Calculated properties

According to N12, SnGeSiO6 in P312 (-4.5% biaxial strain in the (0001) plane, other dimensions held) has a calculated smallest direct gap of 4.024 eV.
At the MGGAC level, ordered Mg0.125Zn0.875O in P3m1 (biaxial ε∥ = +1.5%, (0001) plane) shows a calculated smallest direct gap of 1.654 eV.
According to HSE06, tetragonal scheelite BVO (ε = -3% along [001], all other strain components zero) has a calculated smallest direct gap of 3.363 eV, a direction-averaged hole mass mh (harmonic mean) of 1.022 m0, an E(ε) − E(0) of 7.173 meV atom⁻¹ and an applied uniaxial stress (σ > 0 for tension) of -6.259 GPa.
According to PBEsol+D3(BJ), KF in Fm-3m (+1.6% biaxial strain in the (111) plane, other dimensions held) has a calculated smallest direct gap of 6.215 eV. Measurements on unstrained KF (Fm-3m) find a band gap of 10.8 eV.
According to HSEsol, Zn3STe2 in C222 has a calculated smallest direct gap of 1.138 eV.
At the HISS level, Bi3AsSe6 in R3m (biaxial ε∥ = +1%, (0001) plane) shows a calculated smallest direct gap of 0.618 eV.
At the HSE06 level, α-cristobalite silicon dioxide (shear strain of +4.5% between the [001] and [110] directions) shows a calculated smallest direct gap of 7.336 eV, a direction-averaged hole mass mh (harmonic mean) of 1.678 m0, an E(ε) − E(0) of 7.615 meV atom⁻¹ and a shear stress of 3.562 GPa. In experiments on unstrained SiO2 (P42/mnm), the optical gap is 8.75 eV (single crystal, 290 K, optical absorption threshold).
According to HSE06, the YK2O6I (1 1 0) surface in Fm-3m (film 5.8 angstroms in thickness) has a calculated smallest direct gap of 3.758 eV.